Computed values

According to r2SCAN meta-GGA, Cr2Pd3Pt3 (space group No. 47) has a Cr-3d N(EF) per eV per Cr atom of 1.30, a Pd-4d N(EF) per eV per Pd atom of 1.13 and a Pt-5d N(EF) per eV per Pt atom of 1.16. According to r2SCAN meta-GGA, Co3Ir (space group No. 12) has a D_calc of 12.91 g/cm³, a cohesive energy of the solid of 5.29 eV atom⁻¹ and a density of states at the Fermi energy of 0.78 per eV per atom. At the r²SCAN+rVV10 with HSE06 band edges level, a film of Rh(001) on AlF3(10−10) shows an electron Schottky barrier of 2.82 eV. According to r2SCAN meta-GGA, Mg3Ni2Pd (space group P4/mmm) has a volume scaling exponent of the magnetic moment of 2.20 and a bulk modulus of 98.2 GPa. According to r2SCAN meta-GGA, HfAg3 (space group P4/nmm) (on the lattice of TiAg3) has an avg. NN distance rNN of 2.859 Å and an average Hf-site bond length (12 nearest neighbors) of 2.959 Å. At the LDA+U level, BaAl2Hf2O8 (space group No. 147) (same cell size and shape as BaAl2Ti2O8) shows a harmonic mean of the directional hole effective masses of 4.022 m_e. According to r2SCAN meta-GGA, K2NaScF6 (space group No. 87) has an absolute value of eQV_zz/h at the sodium nucleus of 0.225 MHz, a max. NQR freq. (Na) of 0.113 MHz, an EFG tensor eigenvalue Vzz for Sc of 0.22 ×10²¹ V/m², a quadrupole asymmetry parameter for scandium of 0.00, an absolute value of eQV_zz/h at the scandium nucleus of 1.18 MHz and a max. NQR freq. (Sc) of 0.254 MHz. At the PBEsol+U level, Zn substituting for Ga in GaAl4As2Sb3 (space group R3m) (25% Zn) (remark: doubtful: the moment doesn't fit the electron count, so bands are partly filled on this k-mesh) shows a net μ_spin per cell of 0.530 μ_B and a maximum local spin moment of 0.044 μ_B. At the r²SCAN+U level, UOCl2 (space group Pbam) shows an E_f of -2.74 eV atom⁻¹. Experiment gives it a formation enthalpy of -1066.9 kJ/mol (298 K). According to r2SCAN meta-GGA, AlNb3(AsO4)6 (space group No. 146) has an ordinary index of refraction no (E ⊥ c) of 1.849 and a refractive index for light polarized along the c axis of 1.823. At the HSE03 level, Al5PAs4 (space group Imm2) (on the lattice of Ga5PAs4) shows a calculated Eg (direct) of 1.933 eV. According to r2SCAN meta-GGA, HfTiZn4 (space group No. 47) has an AFM–PM transition temperature TN of 103 K, a T_ord (mean field) of 149 K, a paramagnetic Curie temperature θp of 89 K, a spin-wave bandwidth of 126 meV and a maximum magnon velocity of 27 km/s. At the r²SCAN+rVV10 level, InPCl8 (space group No. 82) shows a bulk modulus B of 9 GPa. According to r²SCAN with HSE06 band edges, interstitial H in KNaSmTaO5 (space group P4/nmm) (in the growth that favours it most) has a formation energy (charge +1, Fermi level at VBM) of -1.69 eV and a formation energy (charge -1, Fermi level at VBM) of 4.75 eV. At the r²SCAN with HSE06 band edges level, a vacant zinc site in CdZnGe2P4 (space group No. 82) (growth conditions giving the lowest defect formation energy) (remark: further charges may be stable) shows a defect formation energy E^f for a mid-gap Fermi level of 1.32 eV. At the GGA-PBEsol level, Ti5Ge3 (space group P63/mcm) shows an E_f of -0.77 eV atom⁻¹. As measured, Ti5Ge3 (P63/mcm) has a formation enthalpy of -558.4 kJ/mol (powder, 298 K, Knudsen effusion mass spectrometry).